DFT results

formula & space group & system & functional & result & measured \\
\hline
GaScLi2Se2Te2 & P1 & - & AM05 & calculated minimum direct energy gap 1.213 eV & - \\
ramsdellite titanium dioxide & - & +2% biaxial strain in the (100) plane & DFT-LDA & calculated minimum direct energy gap 2.478 eV & unstrained TiO2 (anatase, I41/amd): smallest direct gap = 3.98 eV (experiment quoted from earlier work) \\
Be2Si2PAs3 & C2 & - & HSE12s & calculated minimum direct energy gap 1.652 eV & - \\
Cu2SrTe2 & I4/mmm & -1.2% uniaxial strain along [100] & hybrid DFT (HSE06) & calculated minimum direct energy gap 1.113 eV; energy relative to the unstrained structure 0.991 meV atom⁻¹; uniaxial stress (tension positive) -1.076 GPa & - \\
HfZn4GeO8 & C2/m & - & hybrid DFT (HSE06) & calculated minimum direct energy gap 3.626 eV; median optical transition energy 11.44 eV & - \\
SnSr2 & Fm-3m & at 4 GPa & GLLB-SC & calculated minimum direct energy gap 1.069 eV & - \\
SnGe2 & I41/amd & (101) surface, 8.2 Å film, hydrogen-capped & DFT (r2SCAN) & calculated minimum direct energy gap 0.733 eV & - \\
BiAsO4 & I41/a & -1% biaxial strain in the (110) plane & DFT-LDA & calculated minimum direct energy gap 2.749 eV & - \\
AuScGe & F-43m & +1.6% uniaxial strain along [111] & evGW0@r2SCAN & calculated minimum direct energy gap 0.871 eV & - \\
SrTiO3 & P21/m & (010) surface, 7.7 Å film & DFT (PBEsol) & calculated minimum direct energy gap 3.748 eV & bulk SrTiO3 (Pm-3m): smallest direct gap = 3.85 eV (spectroscopic ellipsometry at room temperature) \\
KAsHf2O6 & Amm2 & at 6 GPa & HSE06@PBE & calculated minimum direct energy gap 5.311 eV & - \\
AgCa2O6I & R3 & +4.5% uniaxial strain along [1-100] & DFT-LDA & calculated minimum direct energy gap 1.250 eV & - \\